[DFT (r2SCAN)] Ca3Al2As4 in Pnnm, orthorhombic, 300 K: median speed (heat carriers along the best direction) = 2.1 km/s, median lifetime (heat carriers along the best direction) = 9.1 ps
[a model fitted to full electron-phonon transport (PBEsol, on bands fitted to HSE06's, with spin-orbit coupling)] MgBeSe2 in I-42d, tetragonal: best power factor with holes, as a mean over directions, by a model fitted to full matrix elements = 7.6 μW/(cm K²)
[DFT (r2SCAN)] MnZn in P4/nmm, tetragonal: quadrupole coupling size (Zn) = 0.175 MHz, highest NQR line (Zn) = 0.052 MHz
[DFT (r2SCAN)] SrMnIrP2 in I-4m2, tetragonal (remark: metallic, and in good metals electrons carry most of the heat): bulk over shear modulus = 2.28, longitudinal sound speed = 4.11 km/s, transverse sound speed = 2.17 km/s, mean sound speed = 2.42 km/s, Debye temperature = 272 K, minimum lattice thermal conductivity = 0.67 W/(m K)
[r2SCAN+rVV10] C8H8Cl2N4 in P-1, triclinic: bulk modulus = 13 GPa
[DFT (r2SCAN)] La2SeSF2 in P4mm, tetragonal, 300 K: lattice thermal conductivity = 3.4 W/(m K), isotopically pure lattice thermal conductivity = 3.4 W/(m K), lattice thermal conductivity in 100 nm grains = 2.6 W/(m K), lattice thermal diffusivity = 1.8 mm²/s, isochoric heat capacity = 1.94 MJ/(m³ K), heat capacity weighted anharmonic linewidth percent of frequency = 2.5
[DFT (r2SCAN)] Al11O15N in P1, triclinic: strongest Raman line = 448 cm-1, strongest Raman line percent of area = 6, strongest Raman line efficiency = 2.1 ×10⁻⁹ per cm per sr, total Raman efficiency = 34 ×10⁻⁹ per cm per sr, mean electronic permittivity = 3.08
[PBEsol+DMFT at 600 K with a fixed double counting] full-Heusler Co2MnAl: magnetic ions' share of the states at the poorer edge of the gap by DMFT, taken as 0 if there is no gap or a wide band sets it = 0.00 %, mean lasting moment of the Mn atoms by DMFT = 3.23 μB
[DD-PBE0+SOC] α-BaHfP2O8, uniaxially strained by +0.75% along [001]: theoretical band gap = 8.66 eV
[r2SCAN+D3(BJ)] BiAsTe2S in P2/m, monoclinic: volume = 29.0 Å³/atom
[r2SCAN+rVV10] C12H10Eu2O16 in P-1, triclinic: nearest neighbours (H–O) = 0.97 Å, nearest neighbours (H–C) = 1.09 Å, nearest neighbours (C–O) = 1.24 Å, nearest neighbours (C–C) = 1.39 Å, nearest neighbours (Eu–O) = 2.36 Å
[SCAN+rVV10] RuZr in R-3m, rhombohedral: volume = 17.1 Å³/atom; vs measured: RuZr (Pm-3m): volume 17.21 Å³/atom (diffraction)
[hybrid DFT (HSE06)] AgIn3P2Te2 in P-4m2, tetragonal: volume = 29.6 Å³/atom
[DFT (r2SCAN)] NaLiSnF6 in P312, trigonal: static dielectric constant = 6.6
[G0W0@r2SCAN] Bi14MoO24 in P1, triclinic, start: r²SCAN: least direct gap by G0W0 from r2SCAN = 4.18 eV, excess of the least direct gap over the band gap by G0W0 from r2SCAN = 0.06 eV
[DFT (r2SCAN)] Eu3Pd4As4 in Pmmm, (001) surface, ending in half a plane of Eu over As: outer atoms move out from slab middle (Eu) = -0.30 Å
[r2SCAN+rVV10] Rb3Pb2CuCl9 in P-3m1, trigonal: nearest neighbours (Cu–Cl) = 2.42 Å, nearest neighbours (Pb–Cl) = 2.76 Å, nearest neighbours (Rb–Cl) = 3.74 Å
[r2SCAN+rVV10] SrZnCl4 in I41/a, tetragonal: shear modulus = 16.1 GPa, Young's modulus = 42.6 GPa, Poisson ratio = 0.32, density = 3.28 g/cm³, hydrostatic bulk modulus = 40.2 GPa, universal anisotropy index = 0.17
[DFT (r2SCAN)] Ca3MgAg4 in P4/mmm, tetragonal: field gradient Vzz (Mg) = 0.41 ×10²¹ V/m², field gradient's asymmetry (Mg) = 0.00, quadrupole coupling size (Mg) = 1.99 MHz, highest NQR line (Mg) = 0.598 MHz, field gradient Vzz (Ag) = 4.23 ×10²¹ V/m², field gradient's asymmetry (Ag) = 0.71
[r2SCAN with HSE06 band edges] Mo3Pd on top of a-HfO2 (remark: a learned potential made the glass; doubtful): hole barrier = 3.777 eV
[r2SCAN+rVV10 with HSE06 band edges] Nb5Te4(100) on an AlGa3N4(010) [wurtzite (11-20)] substrate (remark: this method failed a lab check: a barrier's change between two metals on one substrate): electron barrier = 1.64 eV, hole barrier = 2.09 eV
[DFT (r2SCAN)] LaZn2Al4 in Cmmm, orthorhombic: permittivity at 633 nm (ε1) = -17, permittivity at 633 nm (ε2) = 32
[DFT (r2SCAN)] Co3N in P6322: density of states within about 0.4 eV of the Fermi level = 0.995 states/eV per atom, spin polarisation near the Fermi level = -66.63 %, largest spin moment on one atom = 1.309 μB
[DFT (LDA)] In4GaP5 in I-4, tetragonal (remark: without LO-TO splitting): highest zone-center phonon frequency = 361 cm-1
[r2SCAN+rVV10] C5H6O6U in P21/c: electrons per atom (filled shells, C 2p) = 2.5, band centre from the valence band top (filled shells, C 2p) = -3.74 eV, electrons per atom (filled shells, O 2p) = 4.5, band centre from the valence band top (filled shells, O 2p) = -2.42 eV
[DFT (r2SCAN)] HfCu6Zn6 in Immm, orthorhombic: absorption of a small sphere in water (400 to 700 nm) = 22 μm²/μm³, absorption of a small sphere in water (700 to 1350 nm) = 2.8 μm²/μm³
[DFT (PBEsol)] Ti4IrCu in P4/mmm, tetragonal (remark: without LO-TO splitting): highest zone-center phonon frequency = 336 cm-1
[r2SCAN shifted to the HSE06 gap with spin–orbit coupling] CaPb4S5 in Immm, orthorhombic: theoretical onset above band gap = 0.09 eV, onset of direct absorption at 10 per μm = 1.79 eV, direct absorption at 589 nm = 25 per μm, efficiency of an ideal solar cell 0.5 μm thick by direct absorption = 24.5 %
[DFT (r2SCAN)] LaY3O6 in C2: strongest Raman line = 358 cm-1, strongest Raman line percent of area = 15, strongest Raman line efficiency = 42 ×10⁻⁹ per cm per sr, total Raman efficiency = 290 ×10⁻⁹ per cm per sr, mean electronic permittivity = 3.83
[DFT (r2SCAN)] SrMg9Ga3 in C2/m, monoclinic: electrons per atom (filled shells, Ga 4s) = 1.6, band centre from the Fermi level (filled shells, Ga 4s) = -6.20 eV, electrons per atom (filled shells, Ga 4p) = 3.4, band centre from the Fermi level (filled shells, Ga 4p) = -2.68 eV
[DFT (r2SCAN)] HfNiRhPd in Pmmm, orthorhombic: elastic constant (C44) = 133 GPa, elastic constant (C55) = 116 GPa, elastic constant (C66) = 125 GPa
[PBEsol+D3(BJ)] Al2PBi in I-42d: volume = 24.7 Å³/atom